DFT results

| crystal | space group | system | theory | result | measured |
|---|---|---|---|---|---|
| Cu₄Au | I4/m | - | r2SCAN | energy above the hull (EAH) 10 meV per atom; cohesive energy per atom 3.82 eV atom⁻¹; N(EF) 0.28 per eV per atom; bare Sommerfeld coefficient 3.25 mJ/(mol K²); crystal density 11.76 g/cm^3; spin-orbit-corrected formation energy per atom -0.033 eV atom⁻¹ | - |
| Ti₆InSn | Pm3̄ | - | r2SCAN | energy above the hull (EAH) 7 meV per atom; cohesive energy per atom 4.48 eV atom⁻¹; N(EF) 0.76 per eV per atom; bare Sommerfeld coefficient 14.40 mJ/(mol K²); crystal density 5.89 g/cm^3; spin-orbit-corrected formation energy per atom -0.265 eV atom⁻¹ | - |
| TiZn₅ | Cmmm | on the lattice of HfZn5 | PBEsol+DMFT | Sommerfeld coefficient 8.628 mJ/(mol K²) | - |
| KNa8In4 | I4/mmm | - | r²SCAN, harmonic | upper bound over lower bound of the lowest forbidden phonon frequency range (DFT-r2SCAN, 1 if there is none) 1; zero-point energy EZP from r2SCAN phonons 18.2 meV per atom; r²SCAN-calculated S_vib at 298 K 607 J/(mol K) | - |
| HgMnGeS₃ | Cmcm | - | r2SCAN | energy above the hull (EAH) 134 meV per atom; cohesive energy per atom 3.18 eV atom⁻¹; N(EF) 0.17 per eV per atom; bare Sommerfeld coefficient 2.46 mJ/(mol K²); crystal density 5.74 g/cm^3; spin-orbit-corrected formation energy per atom -0.436 eV atom⁻¹ | - |
| Bi₁₂SbO₂₀ | I23 | - | r2SCAN | energy above the hull (EAH) 48 meV per atom; cohesive energy per atom 3.90 eV atom⁻¹; N(EF) 0.25 per eV per atom; bare Sommerfeld coefficient 19.1 mJ/(mol K²); crystal density 8.91 g/cm^3; spin-orbit-corrected formation energy per atom -1.123 eV atom⁻¹ | - |
| TiSi | Cmcm | (010) face, 4.7 Å film | PBEsol+DMFT | Sommerfeld coefficient 3.980 mJ/(mol K²) | - |
| Hf3In5 | Cmmm | - | r2SCAN | energy above the hull (EAH) 49 meV per atom; cohesive energy per atom 4.09 eV atom⁻¹; N(EF) 0.44 per eV per atom; bare Sommerfeld coefficient 8.32 mJ/(mol K²); crystal density 10.62 g/cm^3; spin-orbit-corrected formation energy per atom -0.207 eV atom⁻¹ | - |
| SrMg₂(PO₄)₂ | P3̄ | - | r²SCAN, harmonic, at constant volume | harmonic vibrational heat capacity at 298 K calculated with r2SCAN 214 J/(mol K) | - |
| SrNiGa₃ | I4mm | - | PBEsol+DMFT | Sommerfeld coefficient 6.550 mJ/(mol K²) | - |
| Sr₄SbAs₂ | I4̄2d | - | r²SCAN+rVV10 | energy above the hull (EAH) 56 meV per atom; cohesive energy per atom 3.66 eV atom⁻¹; N(EF) 0.84 per eV per atom; bare Sommerfeld coefficient 13.86 mJ/(mol K²); crystal density 4.67 g/cm^3; spin-orbit-corrected formation energy per atom -1.280 eV atom⁻¹ | - |
| LaPdCuAl₅ | Imm2 | - | r2SCAN | energy above the hull (EAH) 0.0 meV per atom; cohesive energy per atom 4.32 eV atom⁻¹; N(EF) 0.31 per eV per atom; bare Sommerfeld coefficient 5.76 mJ/(mol K²); crystal density 5.10 g/cm^3 | - |
| Co₃NiCu₃ | Fmm2 | - | PBEsol+DMFT | Sommerfeld coefficient 91.63 mJ/(mol K²) | - |
| V8AlGe2 | C2/m | - | r2SCAN | energy above the hull (EAH) 78 meV per atom; cohesive energy per atom 4.71 eV atom⁻¹; N(EF) 0.54 per eV per atom; bare Sommerfeld coefficient 14.0 mJ/(mol K²); crystal density 6.36 g/cm^3 | - |
| kesterite-type Cu₂ZnSnSe₄ | - | - | r²SCAN, harmonic | r²SCAN-calculated S_vib at 298 K 306.4 J/(mol K); maximum Γ-point phonon frequency ω_max (r²SCAN, no non-analytic term correction) 225 cm⁻¹; r2SCAN imaginary soft-mode frequency (most negative value, 0 if none) 0 cm⁻¹; lowest zone-center optical phonon frequency from r2SCAN (imaginary modes shown as negative) 61 cm⁻¹; r²SCAN mean phonon frequency 142 cm⁻¹; zero-point energy EZP from r2SCAN phonons 26.3 meV per atom | highest zone-centre phonon 236 cm⁻¹ (powder, Raman) |
| SrCaAuBi | F-43m | - | PBEsol | lowest q = 0 optical phonon frequency ν_opt (minus sign if imaginary) 38.04 cm⁻¹; linear CTE α_avg (300 K) 22.84 10⁻⁶/K; Grüneisen coefficient at a temperature of 300 K 2.086; Cp at room temperature 102.12 J/(mol K); entropy at 298.15 K 205.12 J/(mol K) | - |
| NbVB₂ | Pm | - | PBEsol+DMFT | Sommerfeld coefficient 3.352 mJ/(mol K²) | - |
| WMn₂Al | P4/mmm | on the lattice of WMn2In | PBEsol+DMFT | Sommerfeld coefficient 21.500 mJ/(mol K²) | - |
| GaCr4Te8 | F-43m | - | r²SCAN, quasi-harmonic to first order, at constant pressure, with the electrons' part, if any | constant-pressure heat capacity Cp at room temperature computed with the r2SCAN functional 317 J/(mol K) | - |
| Fe₅Pd₆Pt | Immm | - | r2SCAN | energy above the hull (EAH) 32 meV per atom; cohesive energy per atom 4.62 eV atom⁻¹; N(EF) 0.59 per eV per atom; bare Sommerfeld coefficient 16.6 mJ/(mol K²); crystal density 11.02 g/cm^3; spin-orbit-corrected formation energy per atom -0.148 eV atom⁻¹ | - |
| Y₄C₃ | I4̄3d | - | r2SCAN | molar heat capacity at constant volume at 50 K 32.9 J/(mol K); molar heat capacity at constant volume at 100 K 78.4 J/(mol K); molar heat capacity at constant volume at 200 K 128.1 J/(mol K); molar heat capacity at constant volume at 298 K 149.1 J/(mol K); molar heat capacity at constant volume at 600 K 167.3 J/(mol K); molar heat capacity at constant volume at 1000 K 171.5 J/(mol K) | - |
| Ba₂Mg₄InGa₃ | P4̄m2 | - | r2SCAN | energy above the hull (EAH) 71 meV per atom; cohesive energy per atom 2.51 eV atom⁻¹; N(EF) 0.55 per eV per atom; bare Sommerfeld coefficient 12.9 mJ/(mol K²); crystal density 4.29 g/cm^3 | - |
| LiAlB₂O₅ | C2/c | - | r2SCAN | molar heat capacity at constant volume at 50 K 17.1 J/(mol K); molar heat capacity at constant volume at 100 K 47.7 J/(mol K); molar heat capacity at constant volume at 200 K 96.3 J/(mol K); molar heat capacity at constant volume at 298 K 129.6 J/(mol K); molar heat capacity at constant volume at 600 K 182.7 J/(mol K); molar heat capacity at constant volume at 1000 K 206.1 J/(mol K) | - |
| Gd₃NbO₇ | Pnma | - | r2SCAN | lattice vibrational entropy at 50 K 22 J/(mol K); lattice vibrational entropy at 100 K 72 J/(mol K); lattice vibrational entropy at 200 K 169 J/(mol K); lattice vibrational entropy at 298 K 251 J/(mol K); lattice vibrational entropy at 600 K 420 J/(mol K); lattice vibrational entropy at 1000 K 556 J/(mol K) | - |
| In₃TiSn₂O₆ | C2/m | - | PBEsol+DMFT | Sommerfeld coefficient 30.98 mJ/(mol K²) | - |
| VCoGe | F4̄3m | - | PET-OMAD-S (machine-learned potential) | lowest q = 0 optical phonon frequency ν_opt (minus sign if imaginary) 256.0 cm⁻¹; linear CTE α_avg (300 K) 8.961 10⁻⁶/K; Grüneisen coefficient at a temperature of 300 K 1.750; Cp at room temperature 67.83 J/(mol K); entropy at 298.15 K 74.16 J/(mol K) | - |
| W₃Ti | Pm3̄n | - | PET-OMAD-S (machine-learned potential) | lowest q = 0 optical phonon frequency ν_opt (minus sign if imaginary) 108.6 cm⁻¹; linear CTE α_avg (300 K) 4.768 10⁻⁶/K; Grüneisen coefficient at a temperature of 300 K 1.469; Cp at room temperature 93.68 J/(mol K); entropy at 298.15 K 127.24 J/(mol K) | - |
| MgMnTi2O6 | R3 | - | r²SCAN+U | molar heat capacity at constant volume at 50 K 14 J/(mol K); molar heat capacity at constant volume at 100 K 60 J/(mol K); molar heat capacity at constant volume at 200 K 142 J/(mol K); molar heat capacity at constant volume at 298 K 187 J/(mol K); molar heat capacity at constant volume at 600 K 230 J/(mol K); molar heat capacity at constant volume at 1000 K 242 J/(mol K) | - |
| Fe₂Ge | - | (101̄0) slab, about 11 Å thick, with Pt for the outermost Fe | PBEsol+DMFT | Sommerfeld coefficient 66.09 mJ/(mol K²) | - |
| Ba₂Zn₅Al₃ | P4̄m2 | - | r2SCAN | energy above the hull (EAH) 59 meV per atom; cohesive energy per atom 2.44 eV atom⁻¹; N(EF) 0.56 per eV per atom; bare Sommerfeld coefficient 13.3 mJ/(mol K²); crystal density 5.05 g/cm^3 | - |
| AgAuCl₄ | C2/c | - | r²SCAN+rVV10 | molar heat capacity at constant volume at 50 K 61.8 J/(mol K); molar heat capacity at constant volume at 100 K 100.2 J/(mol K); molar heat capacity at constant volume at 200 K 130.8 J/(mol K); molar heat capacity at constant volume at 298 K 140.4 J/(mol K); molar heat capacity at constant volume at 600 K 147.0 J/(mol K); molar heat capacity at constant volume at 1000 K 148.8 J/(mol K) | - |
| Tl3AsS3 | R3m | - | r²SCAN+rVV10 | molar heat capacity at constant volume at 50 K 93.1 J/(mol K); molar heat capacity at constant volume at 100 K 130.9 J/(mol K); molar heat capacity at constant volume at 200 K 158.2 J/(mol K); molar heat capacity at constant volume at 298 K 166.6 J/(mol K); molar heat capacity at constant volume at 600 K 172.2 J/(mol K); molar heat capacity at constant volume at 1000 K 173.6 J/(mol K) | - |